Formula & Symmetry & Functional & Result & experiment \\
\hline
VGe2 & P6222 & DFT (r2SCAN) & direction-averaged coefficient of linear thermal expansion (CLTE) at 300 K 12.1 ×10⁻⁶ K⁻¹; mean coefficient of linear thermal expansion from 300 to 1000 K 12.7 ×10⁻⁶ K⁻¹; α$_L$ (full QHA, 300 K) 13.0 ×10⁻⁶ K⁻¹; electronic part of the thermal expansion -0.1 ×10⁻⁶ K⁻¹; Gruneisen constant at 300 K 1.87; thermal pressure coefficient at 300 K 5.0 MPa/K & - \\
BaY$_2$ZnO$_5$ & Pnma, #62 & DFT (r2SCAN) & direction-averaged coefficient of linear thermal expansion (CLTE) at 300 K 11.1 ×10⁻⁶ K⁻¹; mean coefficient of linear thermal expansion from 300 to 1000 K 12.3 ×10⁻⁶ K⁻¹; α$_L$ (full QHA, 300 K) 11.7 ×10⁻⁶ K⁻¹; Gruneisen constant at 300 K 1.78; thermal pressure coefficient at 300 K 4.5 MPa/K; zero-point volume expansion 0.70 % of volume & - \\
V$_3$B$_4$ & Immm, #71 & DFT (r2SCAN) & direction-averaged coefficient of linear thermal expansion (CLTE) at 300 K 5.4 ×10⁻⁶ K⁻¹; mean coefficient of linear thermal expansion from 300 to 1000 K 7.3 ×10⁻⁶ K⁻¹; α$_L$ (full QHA, 300 K) 5.5 ×10⁻⁶ K⁻¹; electronic part of the thermal expansion 0.1 ×10⁻⁶ K⁻¹; Gruneisen constant at 300 K 1.44; thermal pressure coefficient at 300 K 4.5 MPa/K & - \\
C54-titanium disilicide & - & DFT (r2SCAN) & direction-averaged coefficient of linear thermal expansion (CLTE) at 300 K 9.6 ×10⁻⁶ K⁻¹; mean coefficient of linear thermal expansion from 300 to 1000 K 10.7 ×10⁻⁶ K⁻¹; α$_L$ (full QHA, 300 K) 10.0 ×10⁻⁶ K⁻¹; electronic part of the thermal expansion 0.1 ×10⁻⁶ K⁻¹; Gruneisen constant at 300 K 1.61; thermal pressure coefficient at 300 K 4.1 MPa/K & linear thermal expansion coefficient = 12.5 10⁻⁶/K \\
rhombohedral molybdenum(IV) sulfide & - & r²SCAN+rVV10 & direction-averaged coefficient of linear thermal expansion (CLTE) at 300 K 7.5 ×10⁻⁶ K⁻¹; mean coefficient of linear thermal expansion from 300 to 1000 K 8.2 ×10⁻⁶ K⁻¹; α$_L$ (full QHA, 300 K) 7.9 ×10⁻⁶ K⁻¹; Gruneisen constant at 300 K 0.43; thermal pressure coefficient at 300 K 0.83 MPa/K; zero-point volume expansion 0.42 % of volume & MoS2 (hexagonal, P63/mmc): linear thermal expansion coefficient = 5.84 10⁻⁶/K (polycrystal, 300 to 810 K, pellet, 95% dense) \\
In$_8$As$_7$P & F$\bar{4}$3m, #216 & r²SCAN+rVV10 & direction-averaged coefficient of linear thermal expansion (CLTE) at 300 K 5.1 ×10⁻⁶ K⁻¹; mean coefficient of linear thermal expansion from 300 to 1000 K 5.5 ×10⁻⁶ K⁻¹; α$_L$ (full QHA, 300 K) 5.2 ×10⁻⁶ K⁻¹; Gruneisen constant at 300 K 0.66; thermal pressure coefficient at 300 K 0.92 MPa/K; zero-point volume expansion 0.31 % of volume & - \\
LaRh$_3$B$_2$ & P6/mmm, #191 & DFT (r2SCAN) & direction-averaged coefficient of linear thermal expansion (CLTE) at 300 K 10.7 ×10⁻⁶ K⁻¹; α$_L$ (full QHA, 300 K) 11.6 ×10⁻⁶ K⁻¹; Gruneisen constant at 300 K 2.43; thermal pressure coefficient at 300 K 6.5 MPa/K; zero-point volume expansion 0.59 % of volume; mean atomic volume V$_{at}$ (T = 300 K) 13.80 Å3/atom & volume = 13.63 Å³/atom (diffraction) \\
Zn$_2$Ti$_3$O$_8$ & P4$_3$32, #212 & DFT (r2SCAN) & direction-averaged coefficient of linear thermal expansion (CLTE) at 300 K 5.7 ×10⁻⁶ K⁻¹; mean coefficient of linear thermal expansion from 300 to 1000 K 7.2 ×10⁻⁶ K⁻¹; α$_L$ (full QHA, 300 K) 5.8 ×10⁻⁶ K⁻¹; Gruneisen constant at 300 K 0.87; thermal pressure coefficient at 300 K 2.4 MPa/K; zero-point volume expansion 0.72 % of volume & - \\